Simulation summary

Calculations on Hf5Al2N3 [R-3m] (+1% uniaxial strain along [11-20]) with PET-MAD-S 1.6 (machine-learned potential) yield a V/N of 14.9 A^3/atom.
With DFT-r2SCAN, we obtain for Cs<sub>2</sub>HAsO<sub>4</sub>·2H<sub>2</sub>O [P2<sub>1</sub>/c] a V/N of 14.4 A^3/atom. In experiments on Cs2HAsO4·2H2O (P21/c), the volume is 14.18 Å³/atom (100 K, diffraction).
With DFT (LDA), we obtain for Sb<sub>2</sub>Te<sub>3</sub> [C2/m] a V/N of 32.1 A^3/atom. When Sb2Te3 (R-3m) is measured, the volume is 31.97 Å³/atom (302 K, diffraction).
With DFT-r2SCAN, we obtain for Rb2NaNbOF5 [I4mm] a V/N of 16.1 A^3/atom.
With DFT-HSE06, we obtain for Au<sub>2</sub>Ag<sub>5</sub> [C2/m] a V/N of 17.6 A^3/atom.
With DFT-HSE06, we obtain for YNbS<sub>4</sub> [I4<sub>1</sub>/a] a V/N of 22.7 A^3/atom.
With DFT-PBEsol, we obtain for Cd<sub>3</sub>Zn<sub>5</sub>S<sub>4</sub>Se<sub>4</sub> [P3m1] a V/N of 22.7 A^3/atom.
Calculations on FeMn<sub>4</sub> [I4/m] (at 8 GPa) with DFT-PBEsol yield a V/N of 10.2 A^3/atom.